DFT results

Q: What does r2SCAN give for Na3Co4O8 (R-3m)?
A: The calculated E_g^dir is 0.14 eV.

Q: What does PBEsol give for LaRh2B2C (I4/mmm) (lattice parameters set to LaNi2B2C values)?
A: The ρ(300 K) is 12 micro-ohm cm.

Task: estimate the LDA result for zinc blende HgSe (F-43m).
Answer: mean atomic volume 28 A^3/atom
When HgSe (F-43m) is measured, the volume is 28.15 Å³/atom (diffraction).

Task: estimate the r2SCAN result for Mn3FeIr6 (I4/mmm) (remark: the magnetic order is undecided).
Answer: magnetic moment per atom 0.3 Bohr magnetons per atom

Task: estimate the r2SCAN result for La2MgIrO6 (P21/c).
Answer: largest local moment 0.46 μB, J_s 0.09 T and energy of the lowest non-ferromagnetic order relative to the ferromagnetic state 2 meV per magnetic atom
In experiments on La2MgIrO6 (P21/c), the ordered moment is 0.6 μB (for Ir, new refinement of earlier neutron powder data).

Q: What does r²SCAN, of the electrons alone, at long wavelengths give for NaMgF3 (P4/mbm)?
A: The real part of the refractive index is 1.376 and the birefringence δ is 0.000.
As measured, NaMgF3 (neighborite, Pnma) has a size of the birefringence of 0.003 (at 589 nm). As measured, NaMgF3 (orthorhombic perovskite (neighborite), Pnma) has a refractive index of 1.364 (at 589 nm).

Task: estimate the GW (G0W0@PBE) result for antifluorite Na2Se (+0.5% (111) biaxial strain).
Answer: calculated direct gap E_g,dir 3.519 eV

Task: estimate the r2SCAN result for Au2InGa2 (P63/mmc).
Answer: bulk modulus 91 GPa